HSE06 run on MoY₂LiO₆ (P2₁/c) finished: maximum magnitude of the atomic-sphere moment μ(Mo) = 0.50 μB
r2SCAN with HSE06 band edges run on Mg₂CaN₂ (P3̄m1), aluminum on the magnesium site, in the growth limit that most favours this defect finished: formation energy with the Fermi level at midgap = -0.12 eV
r²SCAN run on LaAlP₂O₈ (P3̄) finished: clamped-ion dielectric permittivity ε(∞) = 3.07, lattice contribution to the permittivity ε_latt = 13.1, index of refraction (n) = 1.75, birefringence = 0.029, sub-gap reflectivity R = 0.074, clamped-ion polarisability = 13.5 Å³ per formula unit
r²SCAN run on CdGeAsP (I2₁2₁2₁), T/K = 300 finished: lattice thermal conductivity along the a axis = 8.4 W/(m·K), lattice thermal conductivity along [010] = 8.6 W/(m·K), c-axis lattice thermal conductivity = 7.8 W/(m·K)
vdW-DF3-opt2 run on A15 IrTi₃, aluminum on the titanium site, substitution level 1/24 finished: density of states N(E) averaged over approximately EF ± 0.4 eV = 1.293 states/eV per atom
rVV10 run on SiP (C2/m) (remark: without LO-TO splitting) finished: highest-frequency Γ mode without LO–TO splitting = 526 1/cm; vs measured: SiP (Cmc21): highest zone-centre phonon 554 cm⁻¹ (polarised Raman)
HSE06 run on CrBi₁₄O₂₄ (P1) finished: theoretical band gap = 3.62 eV
r2SCAN+rVV10 with HSE06 band edges run on AgCuAl2Te4 (I-42m), interstitial Te finished: no-phonon line energy for electron trapping by the defect in charge state +1 = 1.04 eV, Franck-Condon shift dFC for capture of an electron by a center of charge +1 = 0.07 eV, PL band maximum ħω_max for radiative capture of a CBM electron in charge state +1 = 0.97 eV, emission FWHM at 300 K for electron capture in charge state +1 = 0.14 eV
r²SCAN run on K2U7O22 (Pbam) finished: bulk modulus = 78 GPa
r²SCAN run on TaTiCa₂N₄ (P2/m) finished: bulk modulus = 202 GPa
HSE06 run on PtNiCo₆ (P4/mmm), 1/1 superlattice finished: total magnetic moment per atom = 1.58 Bohr magnetons per atom
HSEsol run on TmTh2Pt2AgSn3 (P3m1) finished: formation enthalpy = -1.05 eV/atom
HSE06 run on o-HfO₂ (Pca2₁), fluorine on the oxygen site finished: metastable transition level ε(1+/0) measured from the VBM = 5.64 eV, metastable transition level ε(1+/0) measured down from the CBM = 0.44 eV, metastable transition level ε(0/1−) measured from the VBM = 5.39 eV, metastable transition level ε(0/1−) measured down from the CBM = 0.70 eV
r2SCAN+SOC run on ordered Mg₂Sn₀.₅Ge₀.₅ (R3̄m) (remark: The undoped crystal's own electrons and holes change the coefficient by 10 μV/K or more up to 10¹⁹ per cm³ at 300 K, up to 10¹⁹ at 600 K and up to 10²⁰ at 900 K, and the second set's often at heavier doping and lower temperature too. Those values, of which some even have their sign reversed, hang on the gap, and on giving electrons and holes the same relaxation time. r2SCAN usually makes a gap too narrow. HSE06 gives these bands a gap of 0.13 eV) finished: relaxation-time-normalized electrical conductivity of the undoped crystal parallel to the a axis at 300 K = 0.45 ×10¹⁸ per Ω m s, relaxation-time-normalized electrical conductivity of the undoped crystal parallel to the a axis at 600 K = 2.6 ×10¹⁸ per Ω m s, relaxation-time-normalized electrical conductivity of the undoped crystal parallel to the a axis at 900 K = 6.6 ×10¹⁸ per Ω m s, undoped conductivity σ along lattice vector c divided by scattering time τ at 300 K = 0.19 ×10¹⁸ per Ω m s, undoped conductivity σ along lattice vector c divided by scattering time τ at 600 K = 1.3 ×10¹⁸ per Ω m s, undoped conductivity σ along lattice vector c divided by scattering time τ at 900 K = 3.7 ×10¹⁸ per Ω m s
r²SCAN run on Al₁₆Pt₇Hf₆ (Fm3̄m) finished: electronic density of states N(EF) with SO coupling = 0.25 per eV per atom, cohesive energy including spin-orbit coupling = 5.42 eV/atom
HSE06+SOC run on ZnCaBaP₂ (Cmc2₁), electron transport finished: S at carrier concentration 1e+18 cm⁻³ and T = 600 K = -485 μV/K, S at carrier concentration 1e+19 cm⁻³ and T = 600 K = -290 μV/K, S at carrier concentration 1e+20 cm⁻³ and T = 600 K = -121 μV/K
PET-MAD-S 1.6+D3(BJ) (machine-learned potential) run on HgBeS₂ (P4̄m2) finished: lowest optical phonon frequency at Γ (imaginary shown as negative) = 63.60 1/cm
r²SCAN run on Pt₃Er₅ (P6₃/mcm) finished: interstitial electron count per f.u. = 0.10
r²SCAN run on ZnPtVTi (F4̄3m) finished: saturation magnetization = 0.60 T, spin polarization of the density of states at the Fermi level = 100 %
r²SCAN run on ReMg₃H₇ (P6₃/mmc) finished: elastic constant C11 = 124 GPa, elastic constant C12 = 26.6 GPa, elastic constant C13 = 32.6 GPa, elastic constant C33 = 191 GPa, elastic constant C44 = 44.3 GPa
r²SCAN run on ZnZrSc₂ (P4mm) finished: partial DOS of Sc 3d states at EF per eV and Sc atom = 0.87, partial DOS of Zr 4d states at EF per eV and Zr atom = 0.97, partial DOS of Zn 3d states at EF per eV and Zn atom = 0.012
HSE06 run on PtSbAs (P2₁3) finished: theoretical band gap = 0.34 eV
r2SCAN+U fit to orders, Monte Carlo run on V₄Mn₃NdO₁₂ (Im3̄) finished: Curie temperature from energy mapping = 318 K
r2SCAN+rVV10 run on ordered In₀.₂₅Ga₀.₇₅Te (P6₃mc) finished: zz component of the In electric-field-gradient tensor in its principal axis system = -13.7 ×10²¹ V/m², EFG asymmetry (In) = 0.00, size of the In NMR quadrupolar coupling CQ = 255 MHz, highest-frequency In NQR line = 42.5 MHz